Computed values

Formula & Symmetry & Case & Theory & Remark & Result & experiment \\
\hline
GaCoMn$_2$ & Fm$\bar{3}$m, #225 & - & PBEsol+DMFT at 600 K with a fixed double counting, paramagnetic & - & paramagnet's gap by DMFT 0.0 eV; largest instantaneous local moment along one axis by DMFT 3.43 μB; lasting local moment by DMFT 3.19 μB & GaCoMn2 (F-43m): band gap 0 eV (metallic, no gap) \\
Pd$_2$NiO$_4$ & Cmmm, #65 & - & HSE06 & doubtful: it relaxed to a cell whose proportions differ from the given one's by over 8% & calculated band gap 0.00 eV & - \\
AlZnPd & I4mm, #107 & - & r²SCAN & - & nearest neighbours (Pd–Al) 2.61 Å; nearest neighbours (Pd–Zn) 2.66 Å & - \\
Ca4GeTe5 & I4 & - & v2-sregTM & - & hole mass (harmonic mean over directions) 0.741 m_e & - \\
AlB$_4$N$_5$ & R3m, #160 & under 5 GPa pressure & HSE06 & - & calculated band gap 4.19 eV & - \\
NbMo6 & R-3m & - & r²SCAN & - & nearest neighbours (Mo–Mo) 2.70 Å; nearest neighbours (Nb–Mo) 2.75 Å & - \\
Rb3CuO2 & P21/c & temperature: 300 & r2SCAN+U & - & lattice thermal conductivity in its best direction at 300 K by the Boltzmann equation in r2SCAN+U 0.86 W/(m K); mean lattice thermal conductivity with one isotope of each element at 300 K by the Boltzmann equation in r2SCAN+U 0.77 W/(m K); share of the heat-carrying phonons' scattering that is by four-phonon collisions at 300 K by the Boltzmann equation in r2SCAN+U 18.2 %; free path beyond which half of the heat is carried at 300 K by the Boltzmann equation in r2SCAN+U 12.1 nm; lattice thermal conductivity along a at 300 K by the Boltzmann equation in r2SCAN+U 0.78 W/(m K); lattice thermal conductivity along b at 300 K by the Boltzmann equation in r2SCAN+U 0.74 W/(m K) & - \\
ReK$_2$H$_9$ & P$\bar{6}$2m, #189 & holes & r2SCAN + spin-orbit coupling & The holes are so heavy that they may hop rather than move in bands, which the calculation assumes & highest power factor over relaxation time (300 K) 4.4 ×10¹⁰ W/(m K² s); highest power factor over relaxation time (600 K) 5.6 ×10¹⁰ W/(m K² s); highest power factor over relaxation time (900 K) 5.8 ×10¹⁰ W/(m K² s) & - \\
RbOs2O6 & Fd-3m & - & r²SCAN & - & log moment slope with log volume 1.33; hydrostatic bulk modulus 137 GPa & - \\
Al$_3$Pt$_2$Mg$_2$ & C2/m, #12 & - & r²SCAN & - & unscreened plasma energy of free electrons 5.34 eV; least unscreened plasma energy over polarisations 3.50 eV; lowest plasmon 17.32 eV; plasmonic quality −ε1/ε2 at 633 nm 0.09; sunlight absorbed by an opaque piece 38 %; daylight through a 10 nm film 25 % & - \\
Sn$_2$PbHg$_3$K$_6$ & Cmcm, #63 & - & HSE06 with spin-orbit coupling & - & calculated band gap 0.48 eV & - \\
Al$_2$Ga$_3$InN$_6$ & C222, #21 & -3% (001) biaxial strain, out-of-plane dimension fixed & r²SCAN & - & mean distance to the nearest neighbour 1.895 Å; shortest distance from N to its first shell of neighbours 1.861 Å; longest distance from N to its first shell of neighbours 2.078 Å & - \\
Co$_2$NiS$_4$ & Fd$\bar{3}$m, #227 & neutral sulfur on the nickel site (S$_\text{Ni}$), 28-atom cell, μ$_i$ = μ$_i$(pure element) & LDA & doubtful: it includes the strain energy of another functional's geometry & defect formation energy 2.41 eV & - \\
YGeF$_7$ & P2$_1$/c, #14 & - & r²SCAN & - & energy above hull 0.0 meV/atom; cohesive energy 5.06 eV/atom; density 4.18 g/cm³ & - \\
VKCl$_4$ & I$\bar{4}$, #82 & - & r2SCAN+U+rVV10 & - & density 2.31 g/cm³ & - \\
MoAu$_2$S$_4$ & Pm, #6 & - & r2SCAN+rVV10 & - & net moment 0.00 μB per atom & - \\
BeBaAsH & P4/nmm, #129 & - & r²SCAN & - & bulk modulus 53 GPa & - \\
eta-Hf$_3$N$_2$ & - & (01$\bar{1}$5) surface & r²SCAN & - & adsorption energy of H by r2SCAN -1.48 eV & - \\
CdAl2SeS3 & P1 & - & r²SCAN & - & mean electron mass 0.28 electron masses & - \\
Nb$_2$TiZr$_2$N$_5$ & I4mm, #107 & - & r²SCAN & - & lattice constant a 3.147 Å; lattice constant c 22.38 Å; density 7.284 g/cm³; mean distance to the nearest neighbour 2.178 Å; shortest distance between two atoms 2.109 Å & - \\
Sn$_2$Ni$_2$PbO$_7$ & I4/mmm, #139 & - & PBEsol & not the ground state & density of states within about 0.4 eV of the Fermi level 0.160 states/eV per atom; spin polarisation near the Fermi level -16.84 %; shear modulus (Hill average) 67.20 GPa; Young's modulus (Hill average) 176.8 GPa; elastic constant C11 281.8 GPa; elastic constant C12 125.1 GPa & - \\
PtS$_4$F & P$\bar{1}$, #2 & n-type carriers & r2SCAN + spin-orbit coupling & - & Seebeck coefficient at 300 K (doping 1e+18 per cm³) -606 μV/K; Seebeck coefficient at 300 K (doping 1e+19 per cm³) -409 μV/K; Seebeck coefficient at 300 K (doping 1e+20 per cm³) -223 μV/K; Seebeck coefficient at 300 K (doping 1e+21 per cm³) -83 μV/K & - \\
ordered Mg$_{0.2}$Cd$_{0.8}$Se & I$\bar{4}$, #82 & - & PBEsol+D3(BJ) & - & calculated band gap 0.83 eV & - \\
Ag$_2$PtSc$_8$ & C2/m, #12 & - & r²SCAN & - & field gradient Vzz (Ag) -8.89 ×10²¹ V/m²; field gradient's asymmetry (Ag) 0.34 & - \\
Ru2Ga & I4/mmm & - & r²SCAN & - & interband ε2 (0.5 eV) 76; interband ε2 (0.75 eV) 53; interband ε2 (1 eV) 52; interband ε2 (1.25 eV) 34; interband ε2 (1.5 eV) 30; interband ε2 (2 eV) 28 & - \\
cubic TlI & - & - & r2SCAN-L & - & energy of formation -0.75 eV per atom & TlI (Cmcm): formation enthalpy -29.7 kcal/mol (298 K) \\
Ru$_2$WSc & Fm$\bar{3}$m, #225 & (221) surface & r²SCAN & - & work function 3.90 eV & - \\
Ga$_3$Ag$_2$Ba$_2$ & C2/m, #12 & - & r²SCAN & - & elastic constant (C46) -4.2 GPa & - \\
Ga4Al3NSb6 & R3m & - & PET-MAD-S 1.6 (machine-learned potential) & - & lowest optical phonon at the zone centre (negative if imaginary) -167.2 cm⁻¹ & - \\
Sr$_2$SbSnP & P$\bar{1}$, #2 & cadmium replacing antimony (Cd$_\text{Sb}$), substituted fraction x = 1/6 & r2SCAN+rVV10 & - & net spin moment of the cell 1 μB & - \\
CoFe$_2$YC & P4/mmm, #123 & - & r²SCAN & - & spin polarisation near the Fermi level -72.87 %; largest spin moment on one atom 2.580 μB & - \\
orthorhombic Ti$_4$Bi$_4$CaO$_{15}$ & - & - & r²SCAN & - & volume 12.6 Å³ per atom & - \\